Computed values

* Hg3S2Se (No. 9): GGA-PBEsol average volume per atom 26.6 Å3/atom
* Ta2V3Mn (No. 166): DFT-LDA average volume per atom 13.8 Å3/atom
* Ti6RhSb2 (No. 189): r2SCAN meta-GGA average volume per atom 17.9 Å3/atom
* HoMn2 (No. 194): r2SCAN meta-GGA average volume per atom 19.7 Å3/atom [observed: HoMn2 (Fd-3m): volume = 17.58 Å³/atom (diffraction)]
* Rb2AsF5 (No. 63): r2SCAN meta-GGA average volume per atom 17.6 Å3/atom
* Cr5NiSe8 (No. 10): r2SCAN meta-GGA average volume per atom 19.5 Å3/atom
* Cs2LiV3F12 (No. 148): r2SCAN+U average volume per atom 15.4 Å3/atom
* MgGa2S2Se2 (P1): GGA-PBEsol average volume per atom 23.4 Å3/atom
* Hf3Ni2Rh2As4 (Pm): r2SCAN meta-GGA average volume per atom 16.5 Å3/atom
* Ca6AlSnO2 (No. 225): PET-MAD-S 1.6 (machine-learned potential) average volume per atom 22.5 Å3/atom
* CuAgSi2N2O2 (No. 6): r2SCAN meta-GGA average volume per atom 13.1 Å3/atom
* TaMo2S2Se4 (P3m1): r2SCAN+D3(BJ) average volume per atom 20.6 Å3/atom